| compound | space group | experiment | functional | remark | energy of formation [eV/atom] |
|---|---|---|---|---|---|
| olivine Mn2GeS4 | - | - | r²SCAN | - | -0.8 |
| Na3Sm2(BO3)3 | Ama2, No. 40 | - | r²SCAN | - | -2.9 |
| NbNiP | Pnma, No. 62 | - | r²SCAN | - | -0.9 |
| Na2ZnSiO4 | Pc, No. 7 | - | r²SCAN | - | -2.3 |
| CaYPd6 | Pmma, No. 51 | - | r²SCAN | - | -0.7 |
| Os2B3 | P63/mmc | - | r²SCAN | - | -0.3 |
| Ca2Nb2O7 | Cc, No. 9 | Ca2Nb2O7 (P21): formation enthalpy -3346 kJ/mol (298.15 K) | r²SCAN | - | -3.2 |
| WOs | Pm-3m, No. 221 | - | PBE | - | 0.4 |
| UZrO5 | Cmcm, No. 63 | - | r2SCAN+rVV10 | - | -3.4 |
| Sr3Ca3Au2Zn2 | Amm2, No. 38 | - | PBE+D3 | doubtful: it includes the strain energy of another functional's geometry | -0.4 |
| (C3N3Cl3)(Cl2)3 | R3 | - | r2SCAN+D4 | - | -0.1 |
| HfAlCN | P3m1, No. 156 | - | r²SCAN | - | -0.5 |